Simulation summary

LaAu2Ga2Sn in #164 | DFT (r2SCAN) | Sn-5p N(EF) per eV per Sn atom: 0.27
C6H6IAs in #11 | HSE06+D3 | calculated minimum direct band gap: 3.503 eV
CuSc2NpO8 in #12 | DFT (r2SCAN) | energy separation ΔE to the next valence band: 0.35 eV
3R-MoSe2, conduction-band electrons | HSE06 + spin-orbit coupling | maximum S²σ/τ at room temperature: 29 ×10¹⁰ W/(m K² s) | maximum S²σ/τ at 600 K: 73 ×10¹⁰ W/(m K² s) | maximum S²σ/τ at 900 K: 110 ×10¹⁰ W/(m K² s)
Ti5Sn3S in P63/mcm | DFT (r2SCAN) | mean atoms-in-molecules (AIM) basin volume for Ti: 11.9 Å3 | mean atoms-in-molecules (AIM) basin volume for Sn: 27.5 Å3 | mean atoms-in-molecules (AIM) basin volume for S: 18.4 Å3
tetragonal spinel NiCr2O4 | r2SCAN+U | Pugh ratio (K/G): 3.00 | compressional wave velocity: 7.29 km s⁻¹ | S-wave velocity VS: 3.50 km s⁻¹ | average elastic wave velocity vm: 3.94 km s⁻¹ | Debye temperature TD: 538 K | amorphous limit of the lattice thermal conductivity: 1.7 W/mK
HgB4O7 in Pmn21 | DFT (r2SCAN) | piezoelectric stress coefficient e33 maximized over crystal orientation: 1.34 C/m2 | effective d33 along the optimum direction: 6.0 pC/N | highest piezoelectric d constant for shear deformation: 11.2 pC/N | magnitude of the hydrostatic piezoelectric coefficient dh: 8.1 pC/N | maximum longitudinal g coefficient: 50.3 mV m/N | largest electromechanical coupling k_t²: 5.4 %
In2GaN3 in #164, uniaxial [0001] strain of +1.5%, laterally clamped | DFT (r2SCAN) | average nearest-neighbour interatomic distance: 2.250 Å | shortest N–neighbor distance in the first coordination shell: 2.191 Å | maximum first-shell bond length around nitrogen: 2.326 Å
Sc2C in #164, (01-13) facet | DFT (r2SCAN) | work function φ: 3.1 eV
La6MgGe2S14 in #143, T/K = 600 | DFT (r2SCAN) | lattice thermal conductivity along the a axis: 1.0 W/mK | b-direction phonon thermal conductivity kph: 1.0 W/mK | κL along c: 1.3 W/mK
Ag2Hg2Sc2TeS5 in #1 | vdW-DF-cx | electron effective mass m*: 0.29 m_e
NaY3Sc4Si3Te in P4/nmm | DFT (r2SCAN) (remark: the magnetic order is undecided) | highest magnetic moment on any atom: 0.36 μ_B | saturation magnetic polarisation Js: 0.04 T | magnitude of the spin polarisation of the Fermi-level density of states: 19 % | energetic preference for ferromagnetism over the lowest-lying alternative ordering: -1 meV per magnetic atom
Fe12O13 in P1 | r2SCAN+U | elastic stiffness constant C11: 266 GPa | elastic stiffness constant C12: 113 GPa | elastic stiffness constant C13: 115 GPa | elastic stiffness constant C22: 241 GPa | elastic stiffness constant C23: 119 GPa | elastic stiffness constant C33: 259 GPa
Ti2Pt2SnGe in #6 | r2SCAN shifted to the HSE06 gap | calculated absorption onset energy minus bandgap: 0.50 eV | direct-transition absorption onset at α = 10 × 10⁴ cm⁻¹: 2.25 eV | coefficient of direct absorption for 589 nm light: 3.3 per μm | maximum theoretical PV efficiency for a 0.5-micrometer-thick absorber (direct absorption only): 18.3 %
Tl2TeBr6 in #128 | hybrid DFT (HSE06) | calculated bandgap: 2.6 eV [experimental value: optical gap 2.06 eV (optical)]
Zr4Cd2O in #12 | linear response in r2SCAN | λe-ph: 0.62
MgHf2In in #12 | DFT (r2SCAN) (remark: doubtful: the k-mesh, or the interpolation on it, may be too coarse) | average nearest-neighbour interatomic distance: 3.077 Å
Sc5Ga2Sb in #140 | DFT (r2SCAN) | mean atoms-in-molecules (AIM) basin volume for Sc: 14.0 Å3 | mean atoms-in-molecules (AIM) basin volume for Ga: 29.6 Å3 | mean atoms-in-molecules (AIM) basin volume for Sb: 40.1 Å3
Mn4Fe8GeSi3 in R-3m | DFT (r2SCAN) | 3d-projected electron count per Mn site in the occupied bands: 5.8 | barycentre of the filled part of the Mn 3d band referenced to the Fermi energy: -2.57 eV | 3d-projected electron count per Fe site in the occupied bands: 7.1 | barycentre of the filled part of the Fe 3d band referenced to the Fermi energy: -1.95 eV | 4s-projected electron count per Ge site in the occupied bands: 1.4 | barycentre of the filled part of the Ge 4s band referenced to the Fermi energy: -10.17 eV
ReI3 in #11, F-on-I substitution (F(I)), Wyckoff position 2e at (0.46, 0.25, 0.56), chemical potentials fixed by the host's decomposition products | r2SCAN+rVV10 with HSE06 band edges | formation energy (charge 0, Fermi level at VBM): 0.32 eV
Rb2CuCl3F in Amm2 | r2SCAN+U+rVV10 | ΔE_hull: 52 meV atom⁻¹ | theoretical density: 3.11 g/cc
Na4ErY3Se8 in #166 | r2SCAN+rVV10 | ΔE_hull: 0.0 meV atom⁻¹ | theoretical density: 4.80 g/cc
LaWB4 in #55, (100) facet | DFT (r2SCAN) | surface energy per unit area: 2.2 J m⁻²
Li2AuCd2 in #12 | DFT (r2SCAN) | unscreened Drude plasma energy: 7.17 eV | smallest principal value of unscreened ħω_p: 6.01 eV | lowest bulk plasmon energy: 7.74 eV | quasi-static Q_LSPR (−ε1/ε2) at 633 nm: 1.9 | solar-weighted absorptance of an optically thick sample: 20 % | daylight transmittance of a 10 nm film: 42 %